Calculated properties

## ordered Mg0.4Hg0.6O (I4/mmm)
SCAN results
remark: doubtful: it includes the strain energy of another functional's geometry
formation energy: -1.2 eV atom⁻¹

## Na5Pr4Si4O16F (I-4), oxygen-site chlorine (Cl(O)), 8g (0.11, 0.38, 0.03), in the defect's most favourable growth limit
r2SCAN with HSE06 band edges results
formation energy in the +1 charge state with the Fermi level at the valence band maximum: -2.03 eV
formation energy in the 0 charge state with the Fermi level at the valence band maximum: 3.14 eV
formation energy in the -1 charge state with the Fermi level at the valence band maximum: 7.99 eV

## Zn2Ge2AsP3 (C2), (11-1)-oriented surface, ZnGeAsP termination above ZnGeP2, from the bulk band edges
r²SCAN results
E_vac − E_VBM: 5.2 eV

## Ca4NiO6 (R-3c), calcium-site lithium (Li(Ca)), Wyckoff position 6a (0, 0, 0.25)
r2SCAN with HSE06 band edges results
emission FWHM at room temperature for electron capture in charge state 0: 0.49 eV

## Ba3H5Cl (Cmcm)
r2SCAN + spin-orbit coupling results
SOC-induced valence-band spin splitting: 0.00 meV
spin-splitting parameter α of the valence band: 0.00 eV Å
spin-splitting energy ΔE (CB): 0.00 meV
coefficient α of the linear-in-k spin splitting in the conduction band: 0.00 eV Å

## film of Se(10-10) (P3_121) on HfO2(10-1) (P2_1/c)
r2SCAN+rVV10 results
work of interfacial separation: 0.507 J/m²
shortest interfacial contact distance: 2.05 angstrom
interface dipole: -0.0581 eV

## FeCdSn2SbAs3 (Cm)
r2SCAN+rVV10 results
remark: not the ground state; doubtful: it includes the strain energy of another functional's geometry
formation energy: 0.0 eV atom⁻¹

## a-Si-Ca-Zr-O (cation ratio Si:Ca:Zr = 58:33:9)
r2SCAN+rVV10 results
remark: a learned potential made the glass
mean Z*_Ca: 2.39 e
mean Z*_O: -1.83 e
mean Z*_Si: 3.17 e
mean Z*_Zr: 4.49 e

## Im-3m Fe(111) on Fm-3m CaF2(111)
r2SCAN+rVV10 results
shortest interfacial contact distance: 2.04 angstrom
interface dipole: 0.763 eV

## 6H-SiC(0001) covered by Pt3Si
r2SCAN with HSE06 band edges results
remark: this method failed its lab check
electron barrier height: 1.57 eV
hole barrier height: 1.34 eV

## Tl3BiPa2O9 (P-3m1)
r²SCAN results
minimum Bi–O interatomic distance: 2.12 angstrom
minimum Pa–O interatomic distance: 2.17 angstrom
minimum Tl–O interatomic distance: 3.04 angstrom

## C3H10I3NO3Pb (C2)
r2SCAN+rVV10 results
pressure derivative of the band gap: -49.9 meV/GPa
computed band-gap deformation potential dE_g/d ln V: 0.72 eV
computed hydrostatic deformation potential of the lowest direct gap (dE/d ln V): 1.12 eV
bulk modulus: 14.4 GPa

## FeNi2Ir2 (R-3m), (01-18)-oriented surface
r²SCAN results
surface energy per unit area: 2.3 J/m²

## CuAu-ordered copper aluminum diselenide
PET-OMAD-S (machine-learned potential) results
bulk elastic modulus: 71 GPa
measured: CuAlSe2 (chalcopyrite, I-42d): bulk modulus 84 GPa

## Ho2Te4O11 (C2/c)
r²SCAN results
remark: 4f levels left out
E_hull: 0.0 meV atom⁻¹
calculated density: 6.91 g/cm^3
ΔE_f with SOC: -2.000 eV atom⁻¹

## La2Pd6Ga (R-3m)
r²SCAN results
mean interband ε″ (800–2500 nm): 21

## HfNi4As4 (Pm)
r2SCAN+rVV10 results
formation energy: -0.5 eV atom⁻¹

## RuIr3Cu2B3 (Amm2)
r²SCAN results
bulk modulus: 258 GPa

## chalcopyrite CdSiSb2
r2SCAN + spin-orbit coupling results
spin-orbit split-off energy: 0.64 eV
SOC-induced valence-band spin splitting: 12 meV
spin-splitting parameter α of the valence band: 0.57 eV Å
spin-splitting energy ΔE (CB): 0.00 meV

## ScMnZn4 (F-43m)
r²SCAN results
magnetic moment: 0.0 Bohr magnetons per atom

## AgGaGeS4 (AGGS) (I-4), germanium vacancy (V(Ge))
r2SCAN with HSE06 band edges results
number of unpaired spins in charge state +2: 0.00
number of unpaired spins in charge state 0: 0.00
number of unpaired spins in charge state -2: 0.00
number of unpaired spins in charge state -3: 1
number of unpaired spins in charge state -4: 0.00

## RbBa(BF4)F2 (P1)
r²SCAN results
effective hole mass m_h parallel to [110]: 4.2 mₑ
effective hole mass m_h parallel to [1−10]: 7.8 mₑ

## Hf4CoSe8 (C2/m)
PET-OMat-S (machine-learned potential) results
V/N: 23 Å3/atom

## CaTa2Ir2 (I4/mmm)
r²SCAN results
3d-projected local density of states at the Fermi level per eV per calcium atom: 0.39
5d-projected local density of states at the Fermi level per eV per tantalum atom: 0.63
5d-projected local density of states at the Fermi level per eV per iridium atom: 0.18

## CoPt3Al4 (R3)
r²SCAN results
lowest zone-center optical phonon frequency (negative if imaginary): 97.36 cm⁻¹

## Fm-3m K2Pt(111) on P63/mmc MoTe2(0001), fit 2
r2SCAN+rVV10 results
work of interfacial separation: 0.309 J/m²
shortest interfacial contact distance: 3.37 angstrom
interface dipole: -1.29 eV

## CuZn2V2O8 (P-1)
r2SCAN+U results
magnetic moment: 0.0 Bohr magnetons per atom

## YPS4 (yttrium thiophosphate) (I4_1/acd), yttrium-site calcium (Ca(Y)), Wyckoff site 8a, (x, y, z) = (0, 0.25, 0.38), atomic chemical potentials minimizing the defect formation energy
r2SCAN with HSE06 band edges results
formation energy in the +1 charge state with the Fermi level at the valence band maximum: 0.81 eV
formation energy in the 0 charge state with the Fermi level at the valence band maximum: 0.92 eV
formation energy in the -1 charge state with the Fermi level at the valence band maximum: 1.54 eV

## 1L MoSSe (S side down) on a RuAl(110) electrode
r2SCAN+rVV10 results
energy per unit area to separate the interface into unrelaxed slabs: 1.65 J/m²
interface distance d: 2.25 angstrom
contact work function: 4.83 eV
sheet-induced vacuum level shift: -0.562 eV

## 4H-silicon carbide, -1.2% (0001) biaxial strain
GGA-PBEsol results
V/N: 10 Å3/atom
measured: unstrained SiC (R3m): volume 10.35 Å³/atom (diffraction)

## ScIrGa (P-62m)
r²SCAN results
3d-projected local density of states at the Fermi level per eV per scandium atom: 0.67
5d-projected local density of states at the Fermi level per eV per iridium atom: 0.38
4s-projected local density of states at the Fermi level per eV per gallium atom: 0.042
4p-projected local density of states at the Fermi level per eV per gallium atom: 0.51

## LaGaSnGe (Pmmm)
r²SCAN results
density of states at the Fermi level with spin-orbit coupling: 0.41 per eV per atom